First-principles data

Compound, Space group, Case, experimental value, Method, Computed energy band gap [eV]
Gd₃BiSn₄O₁₄, "R-3m, No. 166", -, -, HSE06, 4.51
CaYNO, P4/mmm, -, -, HSE06, 1.76
InAsO₄·H₂O, "P-1, No. 2", -, -, HSE06, 4.36
MnFeO2, P-4m2, -, -, r2SCAN+U, 0.14
CaAuBi, F-43m, -, -, HSE06, 0.00
NbNiAs, "P-62m, No. 189", keeping the MoNiAs lattice, -, PBEsol+DMFT, 0.00
CoGe (cobalt monogermanide), "P6₃/mmc, No. 194", initial space group P63/mmc, "CoGe (P213): band gap = 0 eV (metallic, no gap)", HSE06, 0.00
K3AuSn4, Pmmn, -, -, M06-SX, 0.99